Simulation summary

r²SCAN gives LuV30C30H (space group R-3) a formation energy per atom of -0.53 eV atom⁻¹.
r²SCAN gives KUS3 (space group Pnma) (remark: without LO-TO splitting) a highest Γ-point phonon frequency of 415 cm-1.
r²SCAN+rVV10 predicts that Tl2HfI2Br4 (space group C2/m) has a Br quadrupolar coupling constant CQ (absolute value) of 75.4 MHz and a maximum bromine nuclear quadrupole resonance (NQR) frequency of 38.1 MHz.
r²SCAN+rVV10 with HSE06 band edges predicts that Sc vacancy in Sc2GeTe4 (space group C2/m) (in the growth that favours it most) (remark: further charges may be stable) has an E_form at the VBM (q = 0) of 1.25 eV, an E_form at the VBM (q = -1) of 1.25 eV, an E_form at the VBM (q = -2) of 1.27 eV and an E_form at the VBM (q = -3) of 1.31 eV.
r²SCAN+rVV10 predicts that C13H17BrN2O (space group P2_1) has a b-axis hole mass mh,b of 10 m0 and a hole effective mass at 3° from the a axis of 12 m0.
r²SCAN gives CeAuGe (space group P6_3/mmc) an electric field gradient Vzz at Ge of -5.86 ×10²¹ V/m², an EFG asymmetry (Ge) of 0.00, a Ge quadrupolar coupling constant CQ (absolute value) of 27.8 MHz and a maximum germanium nuclear quadrupole resonance (NQR) frequency of 4.63 MHz.
r²SCAN predicts that MoCrSi4 (space group C2/m) has a formation energy per atom of -0.34 eV atom⁻¹.
r²SCAN gives Pb4Cd2Se5Te (space group P-3m1) (under biaxial strain of +1.5% in the (0001) plane) a lowest q = 0 optical phonon frequency ν_opt (minus sign if imaginary) of 22.50 cm-1.
r²SCAN predicts that BGGS (BaGa2GeS6) (space group P1) has an occupied Ge 4s band centre relative to the VBM of -9.73 eV, an occupation n_4p per Ge atom of 2.2, an occupation n_3p per S atom of 4.7 and an occupied S 3p band centre relative to the VBM of -1.96 eV.
r²SCAN+rVV10 predicts that the (110) facet of silver tetraiodomercurate (Ag2HgI4) (space group I-4) (outermost layer a half layer of AgI2, subsurface I) has a filled surface-state level above Ev of 0.20 eV and a directionally averaged tensile surface stress of 0.1 N/m.
SevenNet-0 (machine-learned potential) gives K2ZnO2 (space group I4/mmm) a formation energy per atom of -1.33 eV atom⁻¹.
r²SCAN predicts that Sc2NiCu (space group Fm-3m) has a mean Sc Bader volume of 11.2 Å^3, a mean Ni Bader volume of 21.9 Å^3 and a mean Cu Bader volume of 20.7 Å^3.
Experimentally, In0.2Ga0.8N (alloy, P63mc) has a thermal conductivity of 4.7 W/(m K) (film, doped, 125 nm, along c, 295 K, time-domain thermoreflectance). PBEsol gives ordered In0.2Ga0.8N (space group R3m) (remark: doubtful) a direction-averaged optical dielectric constant of 6.919, a κl,avg (300 K) of 76.38 W/(m K), a lattice thermal conductivity perpendicular to the c axis at 300 K of 93.28 W/(m K), a lattice thermal conductivity κL along c at 300 K of 42.59 W/(m K), an average κL at 300 K (isotopically pure) of 87.89 W/(m K) and a long-wavelength index of refraction (isotropic average) of 2.631.
r²SCAN predicts that LaAgOSe (space group P4/nmm) has an rms atomic displacement of silver per Cartesian direction at 298 K of 0.142 Å, an rms atomic displacement of lanthanum per Cartesian direction at 298 K of 0.079 Å, an rms atomic displacement of oxygen per Cartesian direction at 298 K of 0.087 Å and an rms atomic displacement of selenium per Cartesian direction at 298 K of 0.099 Å.
r²SCAN gives Pt substituting for Co at the sevenfold-coordinated CoSi2(001)/Si(001) interface (1.69×10¹⁴/cm²) (remark: the contact is strongly strained; an idealized interface; this method failed its lab check) a segregation energy from bulk CoSi2 of -0.43 eV.
r²SCAN+rVV10 predicts that BaBi2 (space group P2_1/m) has an elastic modulus c44 of 20.3 GPa, an elastic modulus c55 of 18.5 GPa, an elastic modulus c66 of 27.4 GPa, an elastic modulus c15 of -3.0 GPa, an elastic modulus c25 of -0.6 GPa and an elastic modulus c35 of 0.6 GPa.
r²SCAN+rVV10 predicts that Ba3CeTe7 (space group Imm2) has a net magnetic moment μ of 0.00 Bohr magnetons per atom.
dielectric-dependent PBE0 gives an a-Si0.7Hf0.3O2/Ga2AsP stack (remark: a learned potential made the glass; this method failed its lab check) a computed insulator bandgap Eg of 8.446 eV.
r²SCAN with HSE06 band edges predicts that As vacancy in ZnSiAsP (space group Cc) has an E_ZPL (electron capture, initial charge +1) of 1.11 eV, a reorganization energy for electron capture by the q = +1 defect of 0.22 eV, a mean phonon energy ħω for electron capture at q = +1 of 31 meV, a lower-bound Huang-Rhys factor for capture of an electron by the defect with charge +1 of 6.9, a classical electron capture barrier ΔEb (initial charge +1) of 0.94 eV and a free-to-bound emission peak (radiative electron capture, initial q = +1) of 0.90 eV.
evGW0@PBEsol gives HgGaBr4 (space group P-1) a computed smallest direct gap of 4.526 eV.
SevenNet-l3i5 (machine-learned potential) predicts that Ni3PdPt4Pb4 (space group Cm) (remark: without LO-TO splitting) has a highest Γ-point phonon frequency of 180 cm-1.
r²SCAN+rVV10 predicts that C22H14Br2F4N6O2Zn (space group C2) has an occupation n_2p per F atom of 5.3 and an occupied F 2p band centre relative to the VBM of -5.91 eV.
r²SCAN predicts that Mn2Pd5As (space group Pbam) has an As quadrupolar coupling constant CQ (absolute value) of 36.6 MHz and a maximum arsenic nuclear quadrupole resonance (NQR) frequency of 18.3 MHz.
r²SCAN predicts that Mg4In7Bi (space group C2/m) has a bare Drude plasma energy of 6.26 eV, a smallest principal Drude plasma energy ħω_p of 5.41 eV, an energy of the lowest-lying plasmon of 11.27 eV, a plasmonic quality factor −ε1/ε2 at 633 nm of 1.4, an αs (opaque sample) of 16 % and a visible transmittance T_vis at a film thickness of 10 nm of 13 %.
r²SCAN gives Ba3Mg2Al7 (space group R-3m) a real relative permittivity (n² − k²) at 633 nm of -6.5 and an imaginary permittivity ε″ at 633 nm of 25.
r²SCAN predicts that HfNiCuAl (space group P-3m1) has a bulk modulus B of 156 GPa.
r²SCAN gives Cs2SiP2 (space group Ibam) a computed Eg of 1.62 eV.
r²SCAN predicts that a Cu3Mo2O9(010) slab (space group P-1) (outermost layer O, subsurface O and Mo) has a sphere-integrated magnetisation of the outermost copper atoms of 0.53 Bohr magnetons.
r²SCAN+rVV10 predicts that Cs3Bi2I6Cl3 (space group P-3m1) has a distance to the convex hull of 14 meV per atom, a cohesive energy (E_coh) of 2.76 eV atom⁻¹, a crystal density of 4.80 g cm⁻³ and a heat of formation with spin-orbit effects included of -1.275 eV atom⁻¹.
PBEsol gives CsRbCd2Bi2 (space group P4mm) a bulk modulus B of 18 GPa.
r²SCAN+D3 gives amorphous Ge19Sb22Se59 (at.%) (remark: a learned potential made the glass) a formation energy of -0.178 eV atom⁻¹.
r²SCAN with HSE06 band edges gives the O_{S} defect in yttrium sulfide (Y2S3) (space group Pnma) (4c site at fractional coordinates (0.27, 0.25, 0.19), growth optimized for forming this defect) a formation energy ΔEf with the Fermi level at the center of the bandgap of 1.22 eV.